First-principles data

At the HSE06 + SOC level, holes in SrTi(PO<sub>4</sub>)<sub>2</sub> (space group C2/c) shows a largest ratio of power factor to scattering time at 300 K of 19 ×10¹⁰ W/(m K² s), a largest ratio of power factor to scattering time at 600 K of 29 ×10¹⁰ W/(m K² s) and a largest ratio of power factor to scattering time at 900 K of 30 ×10¹⁰ W/(m K² s).

According to r²SCAN+U, Ca<sub>3</sub>Fe<sub>2</sub>Mo<sub>2</sub>O<sub>12</sub> (space group P1) has a magnetization M of 0.00 Bohr magnetons per atom.

At the DFT (PBEsol) level, Ni<sub>3</sub>N (nickel nitride) (space group P-6m2) shows a DOS within ~0.2 eV of E<sub>F</sub> of 0.891 states/eV per atom, an avg. Fermi velocity v<sub>F</sub> of 2.049 10⁵ m/s, a spin polarization near the Fermi level of -42.95 %, a polycrystalline shear modulus in the Voigt-Reuss-Hill approximation of 85.82 GPa, an aggregate Young's modulus Y (VRH) of 228.1 GPa and an elastic tensor component C<sub>11</sub> of 341.9 GPa.

At the r²SCAN+rVV10 level, C6H6KNaO7 (space group P-1) shows a conduction-band density-of-states effective mass of 9.0 m_0, an effective density of states in the conduction band at 300 K of 6.8e+20 cm^-3, an energy separation between the two lowest conduction bands of 0.07 eV, a valence-band hole effective mass of 3.3 m_0, a density of states effective mass of holes of 10 m_0 and a hole effective density of states (Nv) at 300 K of 8.4e+20 cm^-3.

According to HSE06 + SOC, holes in CsNa<sub>2</sub>Cl<sub>3</sub>·2H<sub>2</sub>O (space group C2/c) has a largest ratio of power factor to scattering time at 300 K of 19 ×10¹⁰ W/(m K² s), a largest ratio of power factor to scattering time at 600 K of 17 ×10¹⁰ W/(m K² s) and a largest ratio of power factor to scattering time at 900 K of 15 ×10¹⁰ W/(m K² s).

According to r²SCAN+rVV10 and r²SCAN, Rb<sub>2</sub>TeSe<sub>2</sub> (space group Cmc2<sub>1</sub>) has an electron polaron coupling constant α of 1.52, an electron-polaron binding energy E<sub>b</sub> of 25 meV, an electron effective mass including polaronic renormalisation of 0.71 m_0 and an effective longitudinal optical phonon frequency of 17 meV.

At the HSEsol level, the neutral La vacancy (VLa) in LaAgZn<sub>2</sub> (space group Fm-3m) (periodic cell with 32 atoms) shows a DOS within ~0.4 eV of E<sub>F</sub> of 0.488 states/eV per atom.

At the r2SCAN meta-GGA level, wurtz-stannite Cu<sub>2</sub>MgSiS<sub>4</sub> (remark: signs depend on the cell's orientation) shows a linear EO (Pockels) coefficient r<sub>33</sub> of -0.47 pm/V, a linear EO (Pockels) coefficient r<sub>13</sub> of -0.44 pm/V, a linear EO (Pockels) coefficient r<sub>23</sub> of 0.23 pm/V, a linear EO (Pockels) coefficient r<sub>42</sub> of 0.10 pm/V and a linear EO (Pockels) coefficient r<sub>51</sub> of -0.03 pm/V.

According to r²SCAN+rVV10, TlZnInBr4 (space group P21/m) has a valence-band hole effective mass at an angle of 4° to c of 0.87 m_0, an effective mass of holes in the b direction of 1.1 m_0 and a hole effective mass at 4° from the normal to the bc plane of 2.1 m_0.

At the r²SCAN+U level, Ba<sub>3</sub>Fe<sub>2</sub>WO<sub>9</sub> (space group P-3m1) (T = 300 K) shows a cubic anharmonic force as a percentage of the harmonic force at classical thermal displacements of 16, a 100 × τ<sub>4ph</sub>⁻¹/τ<sub>total</sub>⁻¹ for heat-carrying modes of 6 and a percentage of κ<sub>lat</sub> carried by phonon coherences of 10.

At the r2SCAN meta-GGA level, CaPd<sub>5</sub>Bi<sub>2</sub> (space group I4/mmm) shows a shortest Pd–Bi distance of 2.76 angstrom and a shortest Ca–Pd distance of 2.93 angstrom.

At the r²SCAN+rVV10 level, Fe<sub>2</sub>ScSbS<sub>5</sub> (space group P2<sub>1</sub>/c) shows a computed band gap E<sub>g</sub> of 0.45 eV.

At the r²SCAN+U level, KLaMnWO<sub>6</sub> (space group P2<sub>1</sub>) shows a formation enthalpy of -2.71 eV/atom.

At the r2SCAN meta-GGA level, Li<sub>2</sub>TaVSe<sub>4</sub> (space group P-6m2) shows a shortest V–Se distance of 2.56 angstrom, a shortest Ta–Se distance of 2.62 angstrom and a shortest Li–Se distance of 2.67 angstrom.

At the r²SCAN+rVV10 level, Rb<sub>2</sub>Y<sub>2</sub>PaS<sub>6</sub> (space group C2/m) shows a distance to the convex hull of 12 meV per atom, an E<sub>coh</sub> per atom of 5.35 eV/atom, a density ρ of 3.93 g cm⁻³ and a formation energy with SOC of -2.102 eV/atom.

At the r2SCAN meta-GGA level, CuGaCl4 (space group P-42c) shows an average volume per atom of 24.9 Å^3/atom. When it is measured, the volume is 24.90 Å³/atom (288 K, diffraction).

At the r2SCAN meta-GGA level, Hf6PtBi (space group Pm-3) shows an optical absorption per unit volume of a small spherical particle in water between 400 and 700 nm of 16 μm²/μm³ and an optical absorption per unit volume of a small spherical particle in water between 700 and 1350 nm of 3.5 μm²/μm³.

According to r2SCAN meta-GGA, Li<sub>3</sub>TbSc<sub>2</sub>Se<sub>6</sub> (space group C2/m) has an electron effective mass along b of 0.50 m_0, an electron m* at 8° relative to the a axis of 0.54 m_0 and an effective electron mass at 8° to the ab-plane normal of 0.77 m_0.

According to r2SCAN meta-GGA, Y<sub>2</sub>Cu<sub>2</sub>O<sub>2</sub>SeS (space group P4mm) has an elastic shear modulus of 41.0 GPa, a Young's modulus of 107 GPa, a Poisson ratio (ν) of 0.31, a density ρ of 5.90 g cm⁻³, a bulk modulus (K) of 92.8 GPa and a universal anisotropy of 0.86.

At the r²SCAN+D4, harmonic level, Sb<sub>2</sub>AsS<sub>2</sub> (space group C2/m) shows a min. optical phonon freq. at Γ (DFT-r2SCAN, neg. if imag.) of 24 cm-1, a highest q = 0 phonon frequency from the analytic part of the r2SCAN dynamical matrix of 329 cm-1, a lowest r2SCAN vibrational frequency among modes that double the unit cell (negative for an imaginary mode) of -25 cm-1, a r2SCAN most negative phonon frequency (0 if no imaginary modes) of -25 cm-1 and an upper limit of the r2SCAN phonon spectrum of 356 cm-1.

According to r²SCAN with HSE06 band edges, the Cs vacancy (VCs) in CsLiSO<sub>4</sub> (cesium lithium sulfate) (space group Pnma) (at the allowed chemical potentials that minimize its formation energy) (remark: further charges may be stable; The perfect crystal gains by a distortion that a defect or a carrier set off in another calculation, so it is probably unstable at 0 K, and these numbers are for the undistorted form) has a defect formation energy E^f for a mid-gap Fermi level of -0.80 eV.

At the r2SCAN meta-GGA level, the (101) Sr<sub>2</sub>CaBN<sub>3</sub> surface (space group P4/mmm) (terminated by half a layer of Ca over Sr) shows an electron work function of 2.23 eV.

At the r2SCAN meta-GGA level, RbNaSO4 (space group P31c) shows a formation enthalpy of -1.98 eV/atom.

At the r2SCAN meta-GGA level, SrRh<sub>2</sub>GaSn (space group P4/nmm) shows a N(E<sub>F</sub>) with SOC of 0.46 per eV per atom.

According to r2SCAN meta-GGA, CaIr2SiAs (space group P4/nmm) has a D(E<sub>F</sub>) of 0.46 per eV per atom.

According to r2SCAN meta-GGA, Sr2BiZnO5 (space group Cmc21) has an unscreened Drude plasma frequency ħω_p of 1.55 eV, a lowest principal unscreened plasma frequency of 0.63 eV, a position of the lowest plasmon resonance of 0.99 eV, an interband transition threshold of 2.33 eV, a width of the transparency window above the plasmon of 1.34 eV and a solar absorptance of an opaque sample of 83 %.

According to r2SCAN meta-GGA, NbCoPt2 (space group P4/mmm) has a Drude plasma frequency of 3.85 eV, a √⟨v_F²⟩ of 4.05 ×10⁵ m/s, a figure of merit ρ<sub>0λ</sub> of 14.5 ×10⁻¹⁶ Ω m², a lowest free-carrier plasma energy of 3.81 eV, a plasma frequency along the direction where it is highest of 3.86 eV and a resistivity × MFP along the best axis of 14.5 ×10⁻¹⁶ Ω m².

According to r²SCAN+D3(BJ), C<sub>12</sub>H<sub>16</sub>NiO<sub>2</sub>Se<sub>8</sub> (space group P-1) has a conduction-band effective mass of 1.71 m_0.

At the r2SCAN meta-GGA level, LiZrRuSb (space group F-43m) shows a formation enthalpy of -0.70 eV/atom.

At the vdW-DF-cx level, NaLiCdO<sub>2</sub> (space group P3m1) shows a formation enthalpy of -1.51 eV/atom.

At the SCAN level, wurtzite CdTe (space group P63mc) (+1% uniaxial strain along [0001], other dimensions held) shows a strain-induced change in total energy of 0.683 meV per atom and a σ (uniaxial, tension positive) of 0.765 GPa.

At the r2SCAN meta-GGA level, MgRuSbO<sub>6</sub> (space group P4<sub>2</sub>nm) shows a size of the Ru NMR quadrupolar coupling C<sub>Q</sub> of 23.4 MHz, a position of the highest-frequency peak in the ruthenium NQR spectrum of 6.91 MHz, a zz component of the Sb electric-field-gradient tensor in its principal axis system of -4.27 ×10²¹ V/m², an asymmetry parameter of the electric field gradient at Sb of 0.49, a size of the Sb NMR quadrupolar coupling C<sub>Q</sub> of 56.1 MHz and a position of the highest-frequency peak in the antimony NQR spectrum of 16.1 MHz.